formula  symmetry  case  functional  result  expt.
Pd3NiSe4  P42/m  -  r2SCAN  formation energy -0.37 eV atom⁻¹  -
nickel arsenide sulfide  Pca21  -  r2SCAN  volume 15.4 Å³ per atom  NiAsS (P213): volume = 15.28 Å³/atom (diffraction)
NiIr2  P-3m1  uniaxially strained by +1% along [11-20]  PBEsol  lowest q = 0 optical phonon frequency ν_opt (minus sign if imaginary) 98.00 cm^-1  -
In6PuO12  R-3  -  r2SCAN  atomization energy per atom 4.68 eV atom⁻¹; density 7.72 g/cm3; SOC-corrected formation energy -1.996 eV atom⁻¹  -